DFT results

| crystal | space group | system | theory | volume [Å³ per atom] | expt. |
|---|---|---|---|---|---|
| Mg3Te2S | Cc, #9 | +1.5% equibiaxial strain in (001) | PBEsol | 30 | - |
| WMo3SSe7 | P3m1, #156 | - | r2SCAN+D3(BJ) | 20 | - |
| vanadium gold nitride V2Au3N | P-3m1, #164 | - | PBEsol | 14 | - |
| Cu3VS3Te | R3m, #160 | - | TPSSh | 21 | - |
| Ta4Nb5Ru | P4/mmm | - | r2SCAN | 18 | - |
| zirconium sulfide ZrS | P4/nmm, #129 | +2% axial strain in the [100] direction | r2SCAN | 18 | unstrained ZrS (P4/nmm): volume 19.88 Å³/atom (diffraction) |
| lead cadmium telluride Pb4CdTe5 | I4/m, #87 | - | r2SCAN | 34 | - |
| δ-Sb2Te | - | - | vdW-DF-cx | 31 | - |
| rubidium potassium plutonium bromide RbKPuBr6 | Cc, #9 | - | r2SCAN+U | 36 | - |
| Y3Mg3Pt2Au | P-62m | - | r2SCAN | 22 | - |
| BaMgPH | P3m1, #156 | - | PET-MAD-S 1.6 (machine-learned potential) | 21 | - |
| 2H-SnS2 | P-3m1 | - | BEEF-vdW | 26 | - |
| zinc molybdenum oxide Zn3MoO5 | C2/m, #12 | - | r2SCAN | 11 | - |
| Ni21Si2B6 | Fm-3m, #225 | - | r2SCAN | 9 | - |
| Zr4B3C | Pm-3m, #221 | - | PBEsol | 14 | - |
| iridium tin boride Ir2SnB2 | I4/mmm, #139 | - | OFR2 | 13 | - |